Simulation summary

With r2SCAN+rVV10, we obtain for HfSe3(10-1) on an InP(110) substrate an ideal work of separation (W_sep) of 0.602 J/m², a smallest cross-interface atomic separation of 2.31 Å and a potential step due to the interface dipole of 1.12 eV.

With r2SCAN+rVV10 shifted to the HSE06 gap, we obtain for NaVP2Se6 in C2 a long-wavelength index of refraction of 2.60, an ion-clamped dielectric constant of 6.77, an index of refraction n for 589 nm light of 2.83, an optical anisotropy Δn in the long-wavelength limit of 0.368, a birefringence at 589 nm of 0.563 and a lowest photon energy with direct absorption coefficient α_dir ≥ 1 μm⁻¹ of 1.81 eV.

Calculations on I6MgSc2 in C2/m with r2SCAN+rVV10 yield a mean atoms-in-molecules (AIM) basin volume for Mg of 6.4 Å³, a mean atoms-in-molecules (AIM) basin volume for Sc of 13.4 Å³ and a mean atoms-in-molecules (AIM) basin volume for I of 45.0 Å³.

Calculations on AuCTi2V in P4/mmm with r²SCAN yield an imaginary dielectric function ε2 (interband only) at 3 eV of 17 and an imaginary dielectric function ε2 (interband only) at 5 eV of 8.4.

Calculations on silver yttrium double molybdate in P-1 with r2SCAN + spin-orbit coupling yield a valence-band spin splitting of 0.00 meV, a valence-band spin-splitting coefficient α of 0.00 eV Å, a CB spin splitting of 0.00 meV and a coefficient α of the linear-in-k spin splitting in the conduction band of 0.00 eV Å.

Calculations on Sc2MnZn in P4/mmm with r²SCAN yield a net magnetization of 0.72 μ_B/atom.

Calculations on the (010) surface of FeSi in P21/c with r²SCAN yield a WF of 4.40 eV.

With HSE06, we obtain for ordered Ga0.5Al0.5N in Cm a cell volume per atom of 10.9 Å³ per atom.

Calculations on trithallium phosphate in P63 with SCAN yield a theoretical max. energy gap near EF of 2.776 eV and a theoretical highest occupied to lowest unoccupied eigenvalue gap of 2.776 eV.

Calculations on cesium metaniobate in P4mm with AM05 yield a lowest Γ-point phonon frequency excluding acoustic modes (imaginary reported as negative) of 82.20 cm^-1.

Calculations on SrCa2LaTe4 in P2/m with r2SCAN+rVV10 yield a density of states at the Fermi level of 0.30 per eV per atom.

With r2SCAN+U shifted to the HSE06 gap, we obtain for CaZrV2O7 in C2 a refractive index nb at 589 nm of 2.07, a RI at 589 nm (26° from the c axis) of 2.08 and a refractive index at 589 nm for light polarized at 16° to a of 3.07.

Calculations on Co4Ni5 in I4/mmm with r²SCAN yield a net magnetization of 1.20 μ_B/atom.

Calculations on Ba6Br2S3Se in C2/m with r2SCAN+rVV10 yield a heat of formation of -2.29 eV per atom.

With PBEsol, we obtain for the CoCuSc2Sn2(112) surface in Pmc21 (non-spin-polarized) a surface formation energy of 1.31 J/m².

Calculations on CuAuBiSn2 in P3m1 with PBEsol yield a lowest Γ-point phonon frequency excluding acoustic modes (imaginary reported as negative) of 51.73 cm^-1.

With GW (G0W0 from r2SCAN), we obtain for cubic strontium dichloride a theoretical bandgap of 7.70 eV. As measured, it has a band gap of 7.5 eV (Cl K and L2).

With r²SCAN, we obtain for Ba2CuPd6Si in C2/m (remark: metallic, and in good metals electrons carry most of the heat) a ratio of bulk modulus to shear modulus of 2.90, a vl of 3.88 km/s, a transverse sound velocity of 1.88 km/s, an average sound velocity of 2.12 km/s, a θD of 229 K and an amorphous limit of the lattice thermal conductivity of 0.56 W/mK.

Calculations on P2PdS3Sc6 in C2/m with r²SCAN yield an unscreened Drude plasma energy of 2.72 eV, a minimum principal-axis bare plasma energy ħω_p,min of 2.12 eV, an energy of the lowest plasmon mode of 17.63 eV, a solar absorptivity of the opaque material of 53 %, a visible transmittance T_vis at a film thickness of 10 nm of 51 % and a spectral width of the hyperbolic regime of 0.00 eV.

Calculations on Ag2Cl6HgNa2 in C2/m with r2SCAN+rVV10 yield a theoretical SOC-corrected minimum direct gap of 2.09 eV.

With r²SCAN, we obtain for Hf2AlGe4 in P-4m2 a shortest Al–Ge bond length of 2.50 Å, a smallest germanium–germanium separation d_min of 2.65 Å and a shortest Hf–Ge bond length of 2.77 Å.

With r²SCAN, we obtain for zircon-type YAsO4 in I41/amd an oxygen 2p occupation number per atom of 4.9 and a VBM-referenced center of mass of the occupied O 2p partial DOS of -1.98 eV.

Calculations on monoclinic bismuth manganese trioxide in C2/c with r2SCAN+U yield a valence-band effective DOS at room temperature of 3.6e+19 cm^-3, an energy separation to the next valence band of the same spin of 0.50 eV and an energy spacing ΔE between the α- and β-spin valence-band tops of 1.39 eV.

Calculations on AgAuBr6Rb8 in Immm with PET-OMAD-S (machine-learned potential) yield a lowest Γ-point phonon frequency excluding acoustic modes (imaginary reported as negative) of 26.52 cm^-1.

Calculations on Hf3Rh in Fm-3m with LDA yield a lowest Γ-point phonon frequency excluding acoustic modes (imaginary reported as negative) of 118.9 cm^-1.

With r2SCAN+U, we obtain for lithium cerium tetraphosphate in C2/c a net magnetization of 0.06 μ_B/atom.

Calculations on amorphous 68.1In2O3·31.9ZnO with r2SCAN+rVV10 (remark: a learned potential made the glass) yield a harmonic phonon specific heat at 100 K of 0.173 J g⁻¹ K⁻¹, a harmonic phonon specific heat at 150 K of 0.250 J g⁻¹ K⁻¹, a harmonic phonon specific heat at 200 K of 0.307 J g⁻¹ K⁻¹, a harmonic phonon specific heat at 250 K of 0.348 J g⁻¹ K⁻¹, a harmonic phonon specific heat at room temperature of 0.376 J g⁻¹ K⁻¹ and a harmonic phonon specific heat at 400 K of 0.411 J g⁻¹ K⁻¹.

Calculations on plumbous oxide in Cmce with r2SCAN+rVV10 yield a mean atoms-in-molecules (AIM) basin volume for Pb of 23.9 Å³ and a mean atoms-in-molecules (AIM) basin volume for O of 13.5 Å³.

With r2SCAN+rVV10, we obtain for In4Se3(010) on a PrOBr(001) substrate an ideal work of separation (W_sep) of 0.25 J/m², a smallest cross-interface atomic separation of 3.39 Å and a potential step due to the interface dipole of -0.23 eV.

With r²SCAN, we obtain for Ga2In2Zn in R-3m a density of states at the Fermi level of 0.40 per eV per atom.

Calculations on NbMoWAl in P4/mmm (1 + 1 superlattice) with r2SCAN+SOC yield a heat of formation of -0.01 eV per atom.

Calculations on p-type conduction in Ba2CaO6Se in Fm-3m with HSE06 + spin-orbit coupling yield a Seebeck coefficient (1e+18 cm⁻³ doping, 300 K) of 758 uV/K, a Seebeck coefficient (1e+19 cm⁻³ doping, 300 K) of 560 uV/K, a Seebeck coefficient (1e+20 cm⁻³ doping, 300 K) of 364 uV/K and a Seebeck coefficient (1e+21 cm⁻³ doping, 300 K) of 177 uV/K.